{"formula": "AuMn3Pd12", "sg": "P4/mmm", "xc": "r2SCAN meta-GGA", "theoretical band gap with spin-orbit coupling [eV]": 0.00}
{"formula": "AgAl3Sn2Y3", "sg": "P-62m", "xc": "r2SCAN meta-GGA", "theoretical band gap with spin-orbit coupling [eV]": 0.00}
{"formula": "Te4Ti3", "sg": "C2/m", "xc": "r2SCAN meta-GGA", "theoretical band gap with spin-orbit coupling [eV]": 0.00}
{"formula": "Y0.5Sc0.5VO4", "sg": "I41/a", "case": "disordered solid solution", "xc": "HSE06 hybrid DFT", "theoretical band gap with spin-orbit coupling [eV]": 4.15, "theoretical gap bowing [eV]": 0.16}
{"formula": "La2GeBi", "sg": "Cmcm", "xc": "r²SCAN+rVV10", "theoretical band gap with spin-orbit coupling [eV]": 0.00}
{"formula": "InLu15O16Se8", "sg": "Cm", "xc": "r²SCANh", "theoretical band gap with spin-orbit coupling [eV]": 2.32, "density [g/cm³]": 9.31, "energy above competing phases [meV/atom]": 34}
{"formula": "As2CdGe", "sg": "I-42d", "xc": "dielectric-dependent hybrid r²SCAN", "theoretical band gap with spin-orbit coupling [eV]": 0.48, "experimental value": "band gap 0.57 eV"}
{"formula": "ZrTi3Ge4O12", "sg": "I4mm", "xc": "HSE06 hybrid DFT", "theoretical band gap with spin-orbit coupling [eV]": 2.68, "density [g/cm³]": 4.54, "energy above competing phases [meV/atom]": 264}
{"formula": "Au10GaZn6", "sg": "P-31m", "xc": "r2SCAN meta-GGA", "theoretical band gap with spin-orbit coupling [eV]": 0.00}
{"formula": "Co2Ta9S6", "sg": "P-62m", "xc": "r2SCAN meta-GGA", "theoretical band gap with spin-orbit coupling [eV]": 0.00}
{"formula": "MgTa1.786Bi0.214O6", "sg": "P42/mnm", "case": "disordered solid solution", "xc": "HSE06 hybrid DFT", "theoretical band gap with spin-orbit coupling [eV]": 3.15}
{"formula": "Ba4SrAu5", "sg": "P4/mmm", "xc": "r2SCAN meta-GGA", "theoretical band gap with spin-orbit coupling [eV]": 0.00}
{"formula": "AgBi6S9", "sg": "C2/m", "xc": "r²SCAN+rVV10", "theoretical band gap with spin-orbit coupling [eV]": 0.00}
{"formula": "HfTe4V", "sg": "P2/m", "xc": "r²SCAN+rVV10", "theoretical band gap with spin-orbit coupling [eV]": 0.00}
{"formula": "MgMo0.5Cr0.5O4", "sg": "C2/m", "case": "random alloy", "xc": "HSE06 hybrid DFT", "theoretical band gap with spin-orbit coupling [eV]": 3.95}
{"formula": "Ac3CeRb4S8", "sg": "R-3m", "xc": "r²SCAN+rVV10", "theoretical band gap with spin-orbit coupling [eV]": 1.01}
{"formula": "CoAu2Zn8", "sg": "Immm", "xc": "r2SCAN meta-GGA", "theoretical band gap with spin-orbit coupling [eV]": 0.00}
{"formula": "Au6Ga2Zn", "sg": "C2/m", "xc": "r2SCAN meta-GGA", "theoretical band gap with spin-orbit coupling [eV]": 0.00}
{"formula": "Hf2SbZr", "sg": "Cmcm", "xc": "r2SCAN meta-GGA", "theoretical band gap with spin-orbit coupling [eV]": 0.00}
{"formula": "CrO7Pa2", "sg": "R-3m", "xc": "r2SCAN meta-GGA", "theoretical band gap with spin-orbit coupling [eV]": 0.00}
{"formula": "Rb2Hg2SnI4", "sg": "I4/mmm", "xc": "HSE06 hybrid DFT", "theoretical band gap with spin-orbit coupling [eV]": 0.00}
{"formula": "Mo4Nb7O32Re", "sg": "P1", "xc": "HSE06 hybrid DFT", "theoretical band gap with spin-orbit coupling [eV]": 1.15, "density [g/cm³]": 4.71, "energy above competing phases [meV/atom]": 27}
{"formula": "AlSb0.636As0.364", "sg": "F-43m", "case": "disordered solid solution", "xc": "HSE06 hybrid DFT", "theoretical band gap with spin-orbit coupling [eV]": 1.59, "theoretical gap bowing [eV]": 0.65}
{"formula": "As2Au2La", "sg": "I4/mmm", "xc": "r2SCAN meta-GGA", "theoretical band gap with spin-orbit coupling [eV]": 0.00}